Sr<sub>4</sub>InSi<sub>3</sub> (space group Pmm2, no. 25) by r²SCAN => imaginary dielectric function ε<sub>2</sub> (interband only) at 0.5 eV 5.8, imaginary dielectric function ε<sub>2</sub> (interband only) at 0.75 eV 8.9, imaginary dielectric function ε<sub>2</sub> (interband only) at 1 eV 9.7, imaginary dielectric function ε<sub>2</sub> (interband only) at 1.25 eV 7.3, imaginary dielectric function ε<sub>2</sub> (interband only) at 1.5 eV 9.3, imaginary dielectric function ε<sub>2</sub> (interband only) at 2 eV 11
Co<sub>4</sub>SnS<sub>8</sub> (space group F-43m, no. 216) by r²SCAN => highest polar LO phonon frequency 387 cm-1
Zr<sub>2</sub>RuGa<sub>3</sub> (space group P6<sub>3</sub>/mmc, no. 194) by r²SCAN => d<sub>NN</sub>(Ru–Ga) 2.60 Å, d<sub>NN</sub>(Zr–Ga) 2.99 Å
Mo<sub>5</sub>PtAl<sub>2</sub> (space group P-4m2, no. 115) by EAM (force field) => lowest optical-branch frequency at the BZ center (negative for an imaginary mode) 104.9 cm-1
Sc2Pt2Zn (space group Immm) by r²SCAN => ρλ figure of merit along the worst transport axis 25.8 ×10⁻¹⁶ Ω m²
Fe<sub>4</sub>ZnGa<sub>3</sub> (space group R-3m, no. 166) by HSE03 => theoretical bandgap energy 0.00 eV
Pb<sub>3</sub>GeSe<sub>4</sub> (space group R3m, no. 160) by r2SCAN+rVV10 => effective mass of electrons 0.17 m0
WMo<sub>2</sub>S<sub>6</sub>, two-dimensional structure, ε<sub>biax</sub> = +1.5% in plane by PET-OMat-S (machine-learned potential) => ΔE vs. the undeformed cell 6.150 meV atom⁻¹, average in-plane stress σ<sub>2D</sub> (+ tensile, − compressive) 2.205 N/m
LaAg2In2 (space group I4/mmm) by r²SCAN => principal EFG component V<sub>zz</sub> at the La site 6.45 ×10²¹ V/m², lanthanum electric field gradient (EFG) asymmetry parameter 0.00, absolute value of eQV_zz/h at the lanthanum nucleus 32.1 MHz, highest La NQR frequency 6.88 MHz, principal EFG component V<sub>zz</sub> at the Ag site -2.92 ×10²¹ V/m², silver electric field gradient (EFG) asymmetry parameter 0.00
ordered MgSe<sub>0.5</sub>S<sub>0.5</sub> (space group R-3m, no. 166), F incorporated on the Se sublattice (F<sub>Se</sub>) by r2SCAN with HSE06 band edges => transition level ε(0/+) measured from the VBM 2.88 eV, transition level ε(0/+) measured down from the CBM 0.02 eV
Rb2LiNbS4 (space group P-1) by r2SCAN+rVV10 => V/N 27.8 Å³/atom; vs measured: volume 27.91 Å³/atom (diffraction)
ordered Zr<sub>0.5</sub>Ti<sub>0.5</sub>C (space group P-3m1, no. 164) by PBEsol+SOC => electronic DOS in a window of about ±0.4 eV centered on the Fermi energy 0.175 states/eV per atom
Bi<sub>2</sub>Pd (space group Fm-3m, no. 225) by LDA => electronic DOS in a window of about ±0.4 eV centered on the Fermi energy 0.369 states/eV per atom
delta-WO<sub>3</sub>, interstitial H (H<sub>i</sub>) by r2SCAN with HSE06 band edges => transition level ε(0/+) measured from the VBM 2.96 eV, transition level ε(0/+) measured down from the CBM 0.01 eV
RhNbO4 (space group P-421m) by HSEsol => theoretical bandgap energy 2.81 eV
CuVO<sub>3</sub> (space group Cm, no. 8) by HSE06 => theoretical bandgap energy 1.95 eV
SrHf<sub>2</sub>F<sub>11</sub> (space group Ibam, no. 72) by r²SCAN => average Bader charge of Sr 1.77 e, average Bader charge of Hf 2.94 e, average Bader charge of F -0.70 e
amorphous AlSrO<sub>x</sub> (Al:Sr = 70:30) by r2SCAN+rVV10 (remark: a learned potential made the glass; this method failed its lab check; its conductivities tend to be low) => Allen-Feldman thermal conductivity at 300 K 0.908 W/(m K), thermal diffusivity a (T = 300 K) 0.419 mm²/s
Sc<sub>4</sub>Si<sub>2</sub>N (space group I4/mmm, no. 139) by MACE-MPA-0 (machine-learned potential) => V/N 17.6 Å³/atom
PdPtS2 (space group Pmmm) by r²SCAN => energy separation between the two highest valence bands 0.00 eV
Tl<sub>2</sub>UGeTe<sub>4</sub> (space group P2/m, no. 10) by r2SCAN+rVV10 => magnetic moment 0.00 Bohr magnetons per atom
GaAl2N3 (space group I4/mmm), at 5 GPa by PBEsol => lowest optical-branch frequency at the BZ center (negative for an imaginary mode) 206.6 cm-1, orientation-averaged phonon thermal conductivity at 300 K 32.36 W/(m K), κ<sub>ph</sub>(300 K) perpendicular to the c axis 36.38 W/(m K), isotropic average of the lattice thermal conductivity tensor at 300 K in the absence of isotopic disorder 32.61 W/(m K)
LiZr<sub>2</sub>(AsO<sub>4</sub>)<sub>3</sub> (space group R-3c, no. 167) by r²SCAN => elastic constant C<sub>11</sub> 161 GPa, elastic constant C<sub>12</sub> 74.9 GPa, elastic constant C<sub>13</sub> 36.0 GPa, elastic constant C<sub>33</sub> 84.8 GPa, elastic constant C<sub>44</sub> 30.3 GPa, elastic constant C<sub>14</sub> -6.3 GPa
PbVWO6 (space group C2) by r2SCAN+U => d<sub>NN</sub>(V–O) 1.86 Å, d<sub>NN</sub>(W–O) 1.90 Å, d<sub>NN</sub>(Pb–O) 2.49 Å